| compound | symmetry | case | functional | remark | result | observed |
|---|---|---|---|---|---|---|
| cubic Laves phase YRh2 (111) on a hexagonal MoSe2 (0001) substrate | - | - | r2SCAN+rVV10 with HSE06 band edges | this method failed a lab check: a barrier's change between two metals on one substrate | electron barrier height 0.40 eV; hole barrier height 1.00 eV | - |
| tetragonal Fe3Ni12Cu | P4/mmm | - | DFT-r2SCAN | - | bulk resistivity times mean free path along the axis where the product is largest 11.0 ×10⁻¹⁶ Ω m²; degree of spin polarization of the current 72 % | - |
| K3La3TiS8 | R-3m | - | r2SCAN+rVV10 | - | conduction-band density-of-states effective mass 1.9 m0; effective conduction band density of states (300 K) 6.7e+19 cm⁻³; energy difference between the first and second conduction bands 0.09 eV; hole eff. mass 1.4 m0; effective hole mass for density of states calculations 2.8 m0; effective density of states in the valence band at 300 K 1.2e+20 cm⁻³ | - |
| ZrS2 | - | Se substituting for S in a sheet, 5.56% Se | DFT-PBEsol | - | E_vac − E_VBM 6.32 eV | - |
| orthorhombic La3Pt2Sn3 | Cmcm | - | DFT-r2SCAN | - | unscreened intraband plasma energy 2.44 eV; lowest unscreened intraband plasma energy over electric-field directions 1.78 eV; lowest volume plasmon energy Ep 12.65 eV; solar energy absorption of an opaque layer 50 %; daylight transmission at 10 nm thickness 27 %; spectral extent of optical hyperbolicity 0.00 eV | - |
| orthorhombic AlCrS3 | Cmc21 | - | r2SCAN+rVV10 and PBEsol+U | - | stiffness coefficient c11 142 GPa; stiffness coefficient c12 18.9 GPa; stiffness coefficient c13 43.1 GPa; stiffness coefficient c22 45.4 GPa; stiffness coefficient c23 13.4 GPa; stiffness coefficient c33 161 GPa | - |
| orthorhombic Y2Rh4PtB4 | Fmmm | - | DFT-r2SCAN | - | stiffness coefficient c11 383 GPa; stiffness coefficient c12 105 GPa; stiffness coefficient c13 110 GPa; stiffness coefficient c22 289 GPa; stiffness coefficient c23 156 GPa; stiffness coefficient c33 378 GPa | - |
| Ta2Co | I4/mcm | -2% biaxial strain in the (110) plane | EAM (force field) | - | cell volume per atom 15.4 Å³/atom | unstrained Ta2Co (I4/mcm): volume 15.49 Å³/atom (diffraction) |